Formula & Symmetry & Theory & Remark & Result & experiment \\
\hline
NaLuS2 & R-3m & r²SCAN & - & me* 0.54 m_e & - \\
Tl3NbO4 & P63 & HSE06 & - & calculated energy band gap 3.60 eV & - \\
Li₃Yb₃BiSb₂ & No. 189 & r²SCAN & - & volume per atom 24.6 Å3/atom & - \\
SrZnCl4 & I41/a & HSE06, on the structure from r²SCAN+rVV10, of the electrons alone, at long wavelengths & - & birefringence Δn calculated with HSE06 0.018; HSE06 refractive index 1.721 & - \\
Ag₂PtBr₆ & No. 148 & HSE06 & - & calculated lowest direct bandgap 2.17 eV & - \\
AlInP2 & P-4m2 & WC & - & calculated energy band gap 1.49 eV & In0.5Al0.5P (zincblende random alloy, F-43m): smallest direct gap 2.6 eV (film, low-temperature optical absorption) \\
titanium(III) phosphate (TiPO₄) & No. 63 & PBE & doubtful & density of states within about 0.4 eV of the Fermi energy 0.251 states/eV per atom & - \\
GeSb₂Se₄ & No. 160 & optB86b-vdW & - & heat of formation -0.26 eV/atom & - \\